Crystal & Space group & System & measured & Theory & Remark & Result \\
\hline
Ba2 O1 P2 Zn2 & C2/m, monoclinic & - & - & DFT (r2SCAN) & - & calculated smallest direct gap 1.30 eV \\
F6 Sr1 V2 & P-31m, trigonal & - & - & r2SCAN+U & - & maximum phonon wavenumber 511 cm-1; frequency of the highest longitudinal optical (LO) mode at the Γ point 511 cm-1; first moment of the normalized phonon density of states 257 cm-1; first-moment Debye temperature 492 K; width of the widest forbidden frequency range between phonon bands 56 cm-1; energy of zero-point lattice vibrations 47.7 meV atom⁻¹ \\
Ba3Pt2Au & Cmmm & - & - & DFT (r2SCAN) & - & elastic tensor component C11 66.7 GPa; elastic tensor component C12 38.0 GPa; elastic tensor component C13 29.6 GPa; elastic tensor component C22 71.9 GPa; elastic tensor component C23 31.4 GPa; elastic tensor component C33 78.3 GPa \\
Li1 S1 Se1 V1 & P6_3mc, hexagonal & - & - & DFT (r2SCAN) & - & total magnetic moment per atom 0.00 μB per atom \\
Ge1 K2 Se3 & P-1, triclinic & aluminum dopant on a germanium site & - & r2SCAN+rVV10 with HSE06 band edges & further charges may be stable & full width at half maximum of the emission band at 300 K for electron capture at charge 0 0.45 eV \\
At2 Ca2 Te1 & P-3m1, trigonal & - & - & r2SCAN+rVV10 & - & E_form -1.72 eV/atom \\
Ag2In2SiSe6 & Cc & - & - & r2SCAN+rVV10 & - & modulus of rigidity (G) 17 GPa; E 44 GPa \\
Ge6 Mo2 W1 (0 1 0) surface & Immm, orthorhombic & slab thickness = 8.2 Å & - & HSEsol & doubtful: it includes the strain energy of another functional's geometry & γ_surf 1.98 J m-2 \\
AgCmS2 & P2_1/c, monoclinic & - & - & hybrid DFT (HSE06) & - & calculated E_gap 2.13 eV \\
Ti & Ibam & no spin & Ti (P63/mmc): volume 17.66 Å³/atom (diffraction) & DFT (r2SCAN) & - & volume 17.3 Å³ per atom \\
Al2 As1 Ga1 P2 & I-4m2, tetragonal & +4.5% [110] uniaxial strain, lateral dimensions fixed & - & DFT (PBEsol) & - & E(ε) − E(0) 15.65 meV atom⁻¹; uniaxial stress (tension positive) 5.287 GPa \\
KCu3Te2 & C2/m & holes & - & r2SCAN+SOC & The undoped crystal's own electrons and holes change the coefficient by 10 μV/K or more up to 10¹⁸ per cm³ at 900 K, and the second set's often at heavier doping and lower temperature too. Those values hang on the gap, and on giving electrons and holes the same relaxation time. r2SCAN usually makes a gap too narrow. HSE06 gives these bands a gap of 1.28 eV & Seebeck coefficient (1e+18 cm⁻³ doping, 600 K) 597 uV/K; Seebeck coefficient (1e+19 cm⁻³ doping, 600 K) 400 uV/K; Seebeck coefficient (1e+20 cm⁻³ doping, 600 K) 206 uV/K; Seebeck coefficient (1e+21 cm⁻³ doping, 600 K) 61 uV/K \\